formula	value (experimental) [kJ/mol]
Fe (Fm-3m): Heat released when the fcc Fe-Cu solid solution with 49 at.% Cu decomposes on heating into bcc Fe and fcc Cu (positive: the alloy lies above the separated phases). About 20% of the Fe stays in a non-magnetic fcc form afterwards	9.7
AlNi (Pm-3m, polycrystal, 1527 K): Partial molar enthalpy of mixing of Ni, per mole of Ni and relative to pure solid Ni (negative is exothermic), near 1527 K, in B2 NiAl of 47 at.% Al with 14.9 at.% Pt in place of Ni; uncertainty 7.5 kJ/mol, and the Pt-free alloy of the same Al content gave -29.1 kJ/mol	-23.8